First-principles data

PET-OMat-S (machine-learned potential) run on AlBP₂ (space group P3m1), (112̄0) in-plane biaxial strain of +0.5% finished: average volume per atom = 16 A^3/atom
rSCAN run on YGaN₂ (space group P4̄m2), 2.5 GPa finished: average volume per atom = 14 A^3/atom
PBEsol run on L12 HfRh₃ finished: average volume per atom = 15 A^3/atom [measured: volume 14.96 Å³/atom (diffraction)]
PET-MAD-S 1.6 (machine-learned potential) run on hexagonal diamond Si, 8 GPa finished: average volume per atom = 19 A^3/atom [measured: Si (Fd-3m) at ambient pressure: volume 20.02 Å³/atom (300 K, diffraction)]
r²SCAN run on Li₂HgO₂ (space group I4/mmm) finished: average volume per atom = 14 A^3/atom
r2SCAN+rVV10 run on Li₂HfTeO₆ (space group R3) finished: average volume per atom = 10 A^3/atom
r2SCAN+rVV10 run on BaAl2O4 (space group P6322) finished: average volume per atom = 15 A^3/atom [measured: volume 14.88 Å³/atom (diffraction)]
r²SCAN run on GdScAl₂ (space group P4/mmm) finished: average volume per atom = 22 A^3/atom
r²SCAN run on NiRh3AlSi3 (space group P21) finished: average volume per atom = 13 A^3/atom
r2SCAN+rVV10 run on InSCl (space group Pmmn) finished: average volume per atom = 24 A^3/atom
r²SCAN run on Ca2Pd3Ge4 (space group Cmce) finished: average volume per atom = 18 A^3/atom
r²SCAN run on LuNiGe₂Si (space group Cmmm) finished: average volume per atom = 17 A^3/atom
r²SCAN run on SrNb₃O₆ (space group P6₃22), spin-unpolarized finished: average volume per atom = 14 A^3/atom
PBE run on CoWP (space group Pnma) finished: average volume per atom = 12 A^3/atom
r²SCAN run on Mn3Co6Ge2As (space group Immm) finished: average volume per atom = 12 A^3/atom
r²SCAN run on Zn₂GaSbN₄ (space group Pc) finished: average volume per atom = 12 A^3/atom
PBE run on BaSnHf₂O₆ (space group Pmm2) finished: average volume per atom = 15 A^3/atom
r2SCAN+rVV10 run on NbNTe (space group P4/nmm) finished: average volume per atom = 19 A^3/atom
AM05 run on zinc-blende HgSe (space group F-43m) finished: average volume per atom = 29 A^3/atom [measured: volume 28.15 Å³/atom (diffraction)]
PET-OMAD-S (machine-learned potential) run on zinc-blende HgS finished: average volume per atom = 25 A^3/atom [measured: volume 25.05 Å³/atom (diffraction)]
r2SCAN+rVV10 run on KZnSn (space group P6₃/mmc) finished: average volume per atom = 32 A^3/atom
PET-OMAD-S (machine-learned potential) run on TiCd (space group P4/nmm) finished: average volume per atom = 18 A^3/atom [measured: volume 18.88 Å³/atom (diffraction)]
PBE+D3(BJ) run on CaCuO₂ (space group P4/mmm), (100) in-plane biaxial strain of +1% finished: average volume per atom = 12 A^3/atom
WC run on O3-NaRhO₂ (space group R3̄m), (0001) in-plane biaxial strain of -4.5% finished: average volume per atom = 10 A^3/atom [measured: unstrained NaRhO2 (R-3m): volume 10.75 Å³/atom (diffraction)]